We ran GFN1-xTB (tight binding) on tetragonal ordered PbSe0.5Te0.5 in P4/nmm (+0.8% (001) biaxial strain) (remark: without LO-TO splitting) and found that its maximum zone-center phonon frequency (no LO-TO splitting) is 168 cm^-1. When triclinic Na3CoO3 in P-1 is calculated with r²SCAN+U (remark: without LO-TO splitting), the maximum zone-center phonon frequency (no LO-TO splitting) is 672 cm^-1. We ran DFT-PBEsol on tetragonal ScSbO4 in I41/a (remark: without LO-TO splitting) and found that its maximum zone-center phonon frequency (no LO-TO splitting) is 724 cm^-1. When tetragonal Ag2CdGeS4 in I-4 (+0.75% (001) biaxial strain) is calculated with MACE-MPA-0 (machine-learned potential) (remark: without LO-TO splitting), the maximum zone-center phonon frequency (no LO-TO splitting) is 330 cm^-1. We ran DFT-r2SCAN on TaNbPt2Au8 in C2/m (remark: without LO-TO splitting) and found that its maximum zone-center phonon frequency (no LO-TO splitting) is 191 cm^-1. When cubic BaSrMnWO6 in F-43m is calculated with r²SCAN+U (remark: has imaginary modes; without LO-TO splitting), the maximum zone-center phonon frequency (no LO-TO splitting) is 837 cm^-1. When orthorhombic In3SbS2 in Immm (at p = 0.5 GPa) is calculated with SevenNet-0 (machine-learned potential) (remark: doubtful: it relaxed to a cell whose proportions differ from the given one's by over 8%; without LO-TO splitting), the maximum zone-center phonon frequency (no LO-TO splitting) is 198 cm^-1. When orthorhombic Cs2AgTaSe4 in Fddd is calculated with DFT-r2SCAN (remark: without LO-TO splitting), the maximum zone-center phonon frequency (no LO-TO splitting) is 282 cm^-1. When monoclinic NaHClBr in Cm (+0.75% (100) biaxial strain) is calculated with DFT-r2SCAN (remark: doubtful: two programs disagree under PBEsol; without LO-TO splitting), the maximum zone-center phonon frequency (no LO-TO splitting) is 1351 cm^-1. When monoclinic Y6C3Se2S in C2/m (+0.5% (001) biaxial strain) is calculated with DFT-r2SCAN (remark: without LO-TO splitting), the maximum zone-center phonon frequency (no LO-TO splitting) is 457 cm^-1. When COS in R3m (at 3 GPa) is calculated with rVV10 (remark: without LO-TO splitting), the maximum zone-center phonon frequency (no LO-TO splitting) is 1958 cm^-1. As measured, COS (R3m) has a highest zone-centre phonon of 2004 cm⁻¹ (film, 65 K, infrared transmission at normal incidence). We ran DFT-r2SCAN on monoclinic K2Na2CeO4 in C2/m (remark: without LO-TO splitting) and found that its maximum zone-center phonon frequency (no LO-TO splitting) is 516 cm^-1. We ran rVV10 on rhombohedral Zn3GaAlS6 in R3m (remark: without LO-TO splitting) and found that its maximum zone-center phonon frequency (no LO-TO splitting) is 409 cm^-1. We ran DFT-r2SCAN on cubic HgIr2S4 in Fd-3m (remark: without LO-TO splitting) and found that its maximum zone-center phonon frequency (no LO-TO splitting) is 418 cm^-1. We ran PET-OMat-S (machine-learned potential) on tetragonal VRu4Ge3 in I4/mmm (remark: without LO-TO splitting) and found that its maximum zone-center phonon frequency (no LO-TO splitting) is 304 cm^-1. When PbZn3Se2Te2 in Amm2 is calculated with DFT-r2SCAN (remark: without LO-TO splitting), the maximum zone-center phonon frequency (no LO-TO splitting) is 213 cm^-1. We ran PET-MAD-S 1.6 (machine-learned potential) on tetragonal In9SnBi2 in P4/mmm (remark: without LO-TO splitting) and found that its maximum zone-center phonon frequency (no LO-TO splitting) is 101 cm^-1. When tetragonal aluminum monoxycarbide in I-42d is calculated with DFT-r2SCAN (remark: without LO-TO splitting), the maximum zone-center phonon frequency (no LO-TO splitting) is 830 cm^-1. When chalcopyrite zinc silicon phosphide in I-42d (at p = 10 GPa) is calculated with DFT-PBEsol (remark: without LO-TO splitting), the maximum zone-center phonon frequency (no LO-TO splitting) is 542 cm^-1. In experiments on ZnSiP2 (I-42d) at ambient pressure, the highest zone-centre phonon is 494 cm⁻¹ (optical phonon spectroscopy). We ran DFT-PBEsol on hexagonal ZrPd2Sn in P63/mmc (remark: without LO-TO splitting) and found that its maximum zone-center phonon frequency (no LO-TO splitting) is 204 cm^-1. When hexagonal La3NiSn in P63/mmc is calculated with DFT-PBEsol (remark: without LO-TO splitting), the maximum zone-center phonon frequency (no LO-TO splitting) is 163 cm^-1. We ran DFT-r2SCAN on orthorhombic zinc sulfate in Cmcm (remark: without LO-TO splitting) and found that its maximum zone-center phonon frequency (no LO-TO splitting) is 1233 cm^-1. When Cd4SSeTe2 in R3m (+1% biaxial strain in the (0001) plane) is calculated with DFT-PBEsol (remark: without LO-TO splitting), the maximum zone-center phonon frequency (no LO-TO splitting) is 263 cm^-1. When rhombohedral Sr2Ca(PO4)2 in R-3m is calculated with DFT-r2SCAN (remark: has imaginary modes; without LO-TO splitting), the maximum zone-center phonon frequency (no LO-TO splitting) is 1108 cm^-1.